Calculated properties

BeB$_2$C$_2$ (space group I$\bar{4}$2d) was studied in DFT (PBE), where its volumetric mass density equals 2.88 g cm⁻³, its energy relative to competing phases equals 149 meV/atom and its atomisation energy per atom equals 6.36 eV/atom. Within DFT (PBE), K2HF (space group P4/mmm) is found to have an electron band mass of 0.74 m₀. Within r2SCAN+U, Li$_2$NiCrO$_4$ (space group P2/m) is found to have a cell volume per atom of 8.6 Å³ per atom. NaNCO (space group R3m) (P = 7.5 GPa) was studied in DFT-LDA, where its electron band mass equals 0.57 m₀. HfZrTi$_3$N$_5$ (space group Imm2) was studied in PET-OMat-S (machine-learned potential), where its enthalpy of formation equals -1.76 eV/atom. Within HSE06 hybrid DFT, Ca$_2$PI (space group R$\bar{3}$m) is found to have a theoretical lowest direct bandgap of 2.68 eV. TaZrC$_2$ (space group I4$_1$/amd) was studied in PW91 (remark: doubtful: it includes the strain energy of another functional's geometry), where its enthalpy of formation equals -0.85 eV/atom. MoO$_3$ (space group P31c) was studied in r2SCAN meta-GGA, where its theoretical lowest direct bandgap equals 2.79 eV. Measurements on MoO3 (orthorhombic alpha-MoO3, Pnma) find a smallest direct gap of 3.2 eV (nanostructure, diffuse reflectance spectroscopy). RbLuW$_2$O$_8$ (space group Pbcn) was studied in HSE06 hybrid DFT, where its theoretical lowest direct bandgap equals 5.89 eV, its theoretical electronic band gap E$_g$ with SOC included equals 5.86 eV and its volumetric mass density equals 6.38 g cm⁻³. LaCuZn (space group P$\bar{6}$m2) was studied in r2SCAN meta-GGA, where its cell volume per atom equals 21.6 Å³ per atom. Within DFT (PBE), ScZrF$_6$ (space group Fm$\bar{3}$m) is found to have a maximum atomic magnetic moment μ$_{max}$ of 0.30 μB, a magnetic polarization J of 0.08 T, an absolute spin polarisation at the Fermi level of 98 % and an energy change from FM to the most stable non-FM ordering of 14 meV per magnetic atom. CaCl$_2$ (space group I4/m) was studied in HSE06 hybrid DFT, where its theoretical lowest direct bandgap equals 7.19 eV, its volumetric mass density equals 1.77 g cm⁻³ and its energy relative to competing phases equals 5 meV/atom. Experiment gives CaCl2 (Pnnm) a band gap of 10.5 eV (single crystal, XPS and quantum yield). Experiment gives CaCl2 (hydrophilite, Pnnm) a density of 2.2 g/cm³ (X-ray).